With r2SCAN+rVV10, we obtain for P21/m MoTe2(001)/I41/amd YPO4(100) (remark: this method failed a lab check: work of separation) a work of separation of 0.405 J/m².
Calculations on ErCuTe2O6Cl (P21/c) with r2SCAN+U yield an average spin moment per Cu atom including induced moments of 1 μ_B.
Calculations on TaCrMo4C4 (tantalum chromium molybdenum carbide) (P2/m) with DFT-r2SCAN yield a mean atomic volume of 11.5 Å³/atom.
Calculations on V5Si3 (I4/mcm) with HSE06+D3 yield a mean atomic volume of 12.0 Å³/atom. Experiment gives V5Si3 (I4/mcm) a volume of 13.21 Å³/atom (diffraction).
With r2SCAN+rVV10, we obtain for Pmmn TaNi3(010) on Fm-3m MnO(100) a shortest distance across the interface of 2.06 Å and an interfacial dipole energy of 1.03 eV.
With DFT-r2SCAN, we obtain for Zr3Pd4Bi4 intermetallic (I-42m) an electron DOS effective mass of 0.35 mₑ, a conduction-band effective DOS at room temperature of 5.2e+18 cm⁻³, an energy separation between the two lowest conduction bands of 0.16 eV, a hole effective mass of 0.62 mₑ, a density-of-states mass m_d* for holes of 1.8 mₑ and an effective valence band density of states (300 K) of 5.9e+19 cm⁻³.
With r2SCAN+rVV10, we obtain for La3CSb (Pm-3m) a calculated band gap of 0.00 eV.
Calculations on CsBH2F2 (Imm2) with DFT-r2SCAN yield a calculated band gap of 5.76 eV.
With DFT-r2SCAN, we obtain for Tm5Mg24 intermetallic (I-43m) an unscreened plasma energy of the conduction electrons of 2.95 eV, a lowest plasmon energy of 11.38 eV, a localised surface plasmon Q factor (−ε_1/ε_2) for 633 nm light of 1.2, a solar absorptance at zero transmittance of 25 %, a light transmittance τ_v of a 10 nm layer of 26 % and an average imaginary part of the interband relative permittivity (800–2500 nm) of 58.
Calculations on GdNaOSe (I-4m2) with DFT-r2SCAN yield a m_h (∥ ab) of 0.63 mₑ.
With DFT-r2SCAN, we obtain for a (0 1 0)-oriented surface of LaAgAs2 (lanthanum silver arsenide) (Pbcm) (top layer half a plane of Ag, then 2 As) a work function Φ of 4.01 eV.
Calculations on K5(CN2)3 (Im-3m) with DFT-r2SCAN yield an unscreened plasma energy of the conduction electrons of 0.90 eV, a lowest plasmon energy of 0.77 eV, an energy width of the transparent range above the plasmon of 4.83 eV, a solar absorptance at zero transmittance of 90 %, a light transmittance τ_v of a 10 nm layer of 99 % and an average imaginary part of the interband relative permittivity (800–2500 nm) of 0.01.